{"compound": "magnesium aluminum tantalum oxide Mg2AlTaO6", "space_group": "#146", "method": "HSE", "calculated minimum direct band gap [eV]": 6.26}
{"compound": "TbOBr", "space_group": "#129", "method": "HSE", "remark": "4f levels left out", "calculated minimum direct band gap [eV]": 5.58}
{"compound": "barium tungsten oxide Ba3WO6", "space_group": "#12", "method": "PBE0", "calculated minimum direct band gap [eV]": 5.23, "ρ [g/cm³]": 6.81}
{"compound": "Mg5N2TeCl2", "space_group": "I4/mmm", "method": "r2SCAN+rVV10", "calculated minimum direct band gap [eV]": 3.09}
{"compound": "TlBI4", "space_group": "#141", "method": "HSE", "calculated minimum direct band gap [eV]": 3.40}
{"compound": "SrCa5Pb3 intermetallic", "space_group": "#44", "method": "HSE", "calculated minimum direct band gap [eV]": 1.06}
{"compound": "Ba(IO3)2", "space_group": "#146", "method": "HSE", "calculated minimum direct band gap [eV]": 4.42}
{"compound": "KTaN2", "space_group": "I-42d", "measured": "KTaN2 (Pbca): band gap = 2.5 eV (powder, diffuse reflectance)", "method": "HSE", "calculated minimum direct band gap [eV]": 3.67, "ρ [g/cm³]": 5.58, "energy above the convex hull of competing phases [meV/atom]": 7}